Ti2Sn (P63/mmc), (11-20) surface, 7.0 Å film by DFT-LDA (remark: doubtful: it includes the strain energy of another functional's geometry) => γ_surf 1.70 J m-2
CdMn2O3 (Cc) by r2SCAN+U => net spin moment 0.00 μ_B/atom
Ni9Ga (P-1) by GGA-PBE => cell volume per atom 11.1 Å³ per atom
rhombohedral GeTe, -1.6% isotropic strain within the (0001) plane by GGA-PBEsol => shear modulus (VRH average) 36.01 GPa, E_VRH 85.82 GPa, C11 113.8 GPa, C12 22.42 GPa, C13 27.22 GPa [experimental value: unstrained GeTe (R3m): shear modulus 23.4 GPa (ultrasonic pulse-echo time of flight); unstrained GeTe (rhombohedral, R3m): Young's modulus 58.5 GPa (ceramic, 300 K, derived from ultrasonic sound velocities)]
cubic Cs3Sb by r2SCAN+rVV10 => crystallographic density Dx 4.61 g/cc, decomposition energy (negative if stable) 5 meV per atom, cohesive energy 1.86 eV atom⁻¹ [experimental value: density 4.4 g/cm³ (cubic)]
NaCl-type AgI by r²SCAN => crystallographic density Dx 6.78 g/cc, decomposition energy (negative if stable) 40 meV per atom, cohesive energy 2.33 eV atom⁻¹ [experimental value: AgI (cubic): density 5.67 g/cm³; AgI (phase not stated): cohesive energy 2.36 eV per atom]
SrBiCrTcO6 (R3), double counting: following, kelvin: 600 by PBEsol+DMFT at 600 K => magnetic-ion contribution to the states at the poorer edge of the DMFT gap (0 if there is no gap or a wide band sets it) 49 %
MoTaW2 (P4mm), at the lattice parameters of TiTaW2 by GGA-PBEsol (remark: doubtful) => basal-plane ρe-ph at 300 K 4.134 micro-ohm cm, c-axis electron-phonon resistivity at 300 K 4.425 micro-ohm cm, electron-phonon mass enhancement parameter λ 0.209, electronic mean free path at T = 300 K 21.91 nm
BaCu2O4 (Cmmm) by r²SCAN => crystallographic density Dx 4.98 g/cc, decomposition energy (negative if stable) -69 meV per atom, cohesive energy 4.47 eV atom⁻¹
α-GaPO4 by DFT-LDA => static relative permittivity 5.9 [experimental value: static permittivity 6.2 (single crystal, in the basal plane, 293 K, dielectric measurement at 50 kHz)]
ZnBe4S5 (Cmc21) by HSE => net spin moment 0.00 μ_B/atom
Sb2AsS2 (C2/m) by r2SCAN+D4 => crystallographic density Dx 5.15 g/cc, decomposition energy (negative if stable) -8 meV per atom [experimental value: density 5.21 g/cm³ (pääkkönenite, calculated from X-ray cell)]